LaBi(100) (Fm-3m) grown on Pd4S(001) (P-42_1c); r2SCAN+rVV10; work of separation 2.29 J m⁻²; shortest interatomic distance across the interface 2.54 angstrom; contact potential difference (CPD) -0.96 eV
Ni7B [Cmcm]; r²SCAN; E_hull (compound itself excluded from the hull) 84 meV per atom; cohesive energy (E_coh) 4.88 eV atom⁻¹; total DOS at the Fermi energy 1.07 per eV per atom
Cs4VPo4 [P42/nmc]; r2SCAN+rVV10; net magnetic moment μ 0.0 μ_B/atom
RbCuPtSe3 [P2_1/m]; r2SCAN+rVV10; Cu 3d partial density of states at the Fermi level per eV per Cu atom 0.24; Pt 5d partial density of states at the Fermi level per eV per Pt atom 0.30; Se 4p partial density of states at the Fermi level per eV per Se atom 0.31
SrZr4Se8 [R-3m]; r2SCAN+rVV10; Vzz(Sr) -2.68 ×10²¹ V/m²; asymmetry parameter of the electric field gradient at Sr 0.00; Sr quadrupolar coupling magnitude 19.8 MHz; highest NQR transition frequency for Sr 3.30 MHz
CuMg2(PO4)2 [P-1], T/K = 300; r²SCAN; cubic-to-harmonic force ratio in percent at classical thermal displacements 14; percent 4-phonon contribution to τ⁻¹ of heat-carrying phonons 5; percentage contribution of tunneling to thermal conductivity 2
PdGeSeS2 [C2/m], Ge vacancy; r2SCAN+rVV10 with HSE06 band edges; number of unpaired electrons in the +2 charge state 0.00; number of unpaired electrons in the +1 charge state 1; number of unpaired electrons in the 0 charge state 0.00; number of unpaired electrons in the -1 charge state 1; number of unpaired electrons in the -2 charge state 0.00
W(110) (Im-3m) grown on LaN(100) (Fm-3m); r2SCAN+rVV10 (remark: this method failed a lab check: work of separation); work of separation 2.33 J m⁻²
antifluorite lithium selenide; rev-vdW-DF2; formation energy per atom -1.3 eV atom⁻¹ [measured: formation enthalpy -401.8 kJ/mol, or -1.388 eV/atom]
magnesium indium oxide (MgIn2O4) [P4_122]; r²SCAN; shear modulus 58.3 GPa; elastic modulus (E) 155 GPa; Poisson's ratio 0.33; ρ 6.03 g/cm^3; bulk modulus B 155 GPa; universal anisotropy 0.93
Y6In2BO [Fm-3m]; r²SCAN; B 2p orbital occupancy per atom 2.6; B 2p-band center vs. EF (occupied states) -1.52 eV; O 2p orbital occupancy per atom 4.9; O 2p-band center vs. EF (occupied states) -5.95 eV
Mn4Rh4BiSb3 [P-43m]; r²SCAN (remark: without LO-TO splitting); highest optical phonon frequency at Γ 212 cm⁻¹
GdTcSi [P4/nmm]; r²SCAN; Si 3p orbital occupancy per atom 2.8; Si 3p-band center vs. EF (occupied states) -3.14 eV
TlNpTaO6 [Imma]; r2SCAN+U; Vzz(Tl) -11.4 ×10²¹ V/m²; asymmetry parameter of the electric field gradient at Tl 0.36; Vzz(Ta) -14.5 ×10²¹ V/m²; asymmetry parameter of the electric field gradient at Ta 0.13; Ta quadrupolar coupling magnitude 1111 MHz; highest NQR transition frequency for Ta 238 MHz
CsCl-type thorium monoselenide; r²SCAN; V/N 25 Å3/atom [measured: ThSe (Fm-3m): volume 25.35 Å³/atom (diffraction)]
holmium manganite (HoMnO3) [P6_3cm]; PBE0; C33 347 GPa; C44 108 GPa; C66 62.6 GPa
Cu2CdGeTe3S [Cm]; r2SCAN+rVV10; ρ 5.85 g/cm^3; E_hull (compound itself excluded from the hull) 34 meV per atom; cohesive energy (E_coh) 3.29 eV atom⁻¹
ZnPtF6 [P-31c]; r2SCAN shifted to the HSE06 gap; lowest photon energy with direct absorption coefficient α_dir ≥ 1 μm⁻¹ 4.58 eV; calculated absorption onset energy minus bandgap 0.25 eV; lowest photon energy with direct absorption coefficient α_dir ≥ 10 μm⁻¹ 4.84 eV; α_dir(589 nm) 0.00 per μm; ideal solar conversion efficiency of a 0.5 micron thick PV cell without phonon-assisted absorption 0.0 %
Ni3Sn4 [C2/m], P = 20 GPa; GGA-PBEsol; V/N 15 Å3/atom [measured: Ni3Sn4 (C2/m) at ambient pressure: volume 17.86 Å³/atom (diffraction)]
YPd7As2 [I4/mmm]; r²SCAN; CIELAB lightness 79; a* (CIELAB colour) 0.00; b* coordinate in CIELAB colour space 5; C* 5
2H-molybdenum disulfide [P6_3/mmc], tantalum–hydrogen complex (Ta_Mo–H_i); HSE; Eb for (Ta_Mo-H_i)^{0} formed from Ta_Mo^{1-} + H_i^{1+} (isolated defects minus complex) 0.52 eV
SiGe7 [Cm]; r²SCAN; length of lattice vector a 14.82 angstrom; b-axis lattice constant 3.972 angstrom; c-axis length 6.880 angstrom; ρ 4.966 g/cm^3; mean nearest-neighbour distance 2.428 angstrom; lattice parameter β (conventional cell) 117.6 °
hafnium silicon telluride (HfSiTe) [P4/nmm]; r2SCAN with spin–orbit coupling (remark: The undoped crystal's own electrons and holes change the coefficient by 10 μV/K or more up to 10²¹ per cm³ at 300 K, up to 10²¹ at 600 K and up to 10²¹ at 900 K, and the second set's often at heavier doping and lower temperature too. Those values, of which some even have their sign reversed, hang on the overlap, and on giving electrons and holes the same relaxation time. r2SCAN can close a real gap. HSE06 gives these bands no gap); 300 K conductivity-to-relaxation-time ratio (undoped) 250 ×10¹⁸ per Ω m s; 600 K conductivity-to-relaxation-time ratio (undoped) 250 ×10¹⁸ per Ω m s; 900 K conductivity-to-relaxation-time ratio (undoped) 240 ×10¹⁸ per Ω m s
BaMo4O8(PO4)2 [I-42m], iron substituting for molybdenum (FeMo); r2SCAN with HSE06 band edges (remark: further charges may be stable); luminescence band width at 300 K for capture of an electron by the defect with charge 0 0.64 eV
Ti2V3P5 [Cmcm]; r2SCAN+rVV10; V/N 15 Å3/atom
Cs3AlH6 [Fm-3m]; r²SCAN; E_hull 9 meV per atom; cohesive energy (E_coh) 2.27 eV atom⁻¹; ρ 3.68 g/cm^3
pyrochlore calcium pyroantimonate, p-type transport; r2SCAN with spin–orbit coupling (remark: The undoped crystal's own electrons and holes change the coefficient by 10 μV/K or more up to 10¹⁹ per cm³ at 600 K and up to 10²⁰ at 900 K, and the second set's often at heavier doping and lower temperature too. Those values, of which some even have their sign reversed, hang on the gap, and on giving electrons and holes the same relaxation time. r2SCAN usually makes a gap too narrow. HSE06 gives these bands a gap of 1.44 eV); S (900 K, doping 1e+18 cm⁻³) -267 μV/K; S (900 K, doping 1e+19 cm⁻³) -172 μV/K; S (900 K, doping 1e+20 cm⁻³) 382 μV/K; S (900 K, doping 1e+21 cm⁻³) 241 μV/K
SiMgOxNy glass (Si:Mg = 57:43, O:N = 73:27); r2SCAN+rVV10 (remark: a learned potential made the glass); mass density 2.874 g/cm^3; elastic modulus (E) 128.678 GPa; avg. CN of cations 4.363; mean bond length ⟨d⟩ 1.863 angstrom; formation energy E_f -2.447 eV atom⁻¹
K3Y2PuSe6 [C2/m]; r2SCAN+rVV10 shifted to the HSE06 gap; refractive index at 589 nm nearly normal to the ab plane 2.12; index of refraction at 3° to the a-axis for a wavelength of 589 nm 2.28; nb(589 nm) 2.28
NaLiPbGeBr3Cl3 [R3], 1 + 1 superlattice; r²SCAN; hole effective mass mh* harmonically averaged over directions 1.738 m_0
Ca2TeH2 [I4/mmm]; PET-MAD-S 1.6 (machine-learned potential); lowest zone-center optical phonon frequency (negative if imaginary) 113.5 cm⁻¹
Ag2CdGeTe2Se2 [C2]; r2SCAN and r2SCAN+rVV10; static dielectric constant κ 13